formula; space group; system; theory; remark; result; measured
WCoAl2; P4/mmm; -; PBE; -; "N(E) within ~0.2 eV of EF 0.524 states/eV per atom; average Fermi velocity 4.220 10⁵ m/s"; -
CsTe3Tl; P21/c; -; HSE06; -; theoretical band-gap energy 1.2 eV; -
AgCuSe; Cmcm; -; HSE06, of the electrons alone, at long wavelengths; -; "refractive index anisotropy (Δn) 0.342; refraction index 2.840"; -
AgF6LuPb; P-6; -; HSE06 with spin-orbit coupling; -; theoretical band-gap energy 5.3 eV; -
AuIr; Pm-3m; -; BLYP; -; "N(E) within ~0.2 eV of EF 1.885 states/eV per atom; average Fermi velocity 3.218 10⁵ m/s"; -
CGe; R-3m; +2.4% uniaxial strain along [0001]; HSE06@PBE; -; theoretical smallest direct gap 2.688 eV; -
MgSiF6; R-3; -; r2SCAN+rVV10; -; atomic volume 11 Å³ per atom; -
As2S17Zn14; Amm2; -; r2SCAN+rVV10; -; theoretical band-gap energy 2.1 eV; -
calcite-type GaBO3; R-3c; -; r²SCAN; -; "shear modulus of elasticity 117 GPa; E-modulus 297 GPa"; -
ClNi2Po2; I4/mmm; -; r²SCAN; the magnetic order is undecided; total magnetic moment per atom 0.0 μB/atom; -
CsMoP2O7; P21/c; -; r2SCAN+U; -; formation energy per atom -2.5 eV atom⁻¹; -
ordered Si0.5Ge0.5; Pmma; -1.5% biaxial strain in the (001) plane; GW (G₀W₀@PBE); -; theoretical smallest direct gap 1.119 eV; -
NiPtSi2; P4mm; -; PBEsol; -; theoretical band-gap energy 0.0 eV; -
F7I; Pmn21; -; r2SCAN+rVV10; -; atomic volume 14 Å³ per atom; -
HoNaO6Ti2; P21/m; -; r²SCAN; -; "high-frequency dielectric constant 5.66; lowest optical phonon frequency at Γ -107 1/cm; highest zone-centre phonon wavenumber with the longitudinal-optical (LO) correction 811 1/cm"; -
Bi2Cu2HgS5; R3m; -; r2SCAN with spin-orbit coupling; -; valence-band-edge valley splitting calculated with r²SCAN 0.000 meV; -
rhombohedral GeTe; -; -; PBEsol; -; theoretical band-gap energy 0.3 eV; optical gap = 0.5 eV
CN2NbTi2; I4mm; -; PBEsol; -; "ρλ figure of merit for basal-plane transport 6.288 10⁻¹⁶ Ω m²; ρλ figure of merit for c-axis transport 20.25 10⁻¹⁶ Ω m²; Poisson's ratio from the Hill-averaged bulk and shear moduli 0.235; polycrystalline longitudinal elastic wave velocity vl 9.305 km s⁻¹; polycrystalline shear wave velocity 5.478 km s⁻¹; ΘD (elastic) 840.5 K"; -
ClNa; -; -; PBE; -; atomic volume 23 Å³ per atom; volume = 22.43 Å³/atom (diffraction)
MgZr2Cu3; P-3m1; -; PBE; -; atomic volume 17 Å³ per atom; -
CoNi4Th; Cmmm; -; r²SCAN; -; "calculated density 10.51 g/cm³; E_compound − E_competing phases 18 meV/atom; E_coh per atom 5.17 eV atom⁻¹; DOS(EF) 0.64 per eV per atom"; -
NaCl-type SrTe; -; -; PBE; -; static dielectric constant κ 12; -
ordered WTe1.5Se0.5; P3m1; -; rev-vdW-DF2; -; formation energy referenced to the P63/mmc phases of WTe2 and WSe2 23.97 meV/atom; -
BrIn; Cmcm; -; r²SCAN; -; "calculated density 4.97 g/cm³; E_compound − E_competing phases -25 meV/atom; E_coh per atom 2.63 eV atom⁻¹"; density = 4.96 g/cm³ (orthorhombic, 298 K)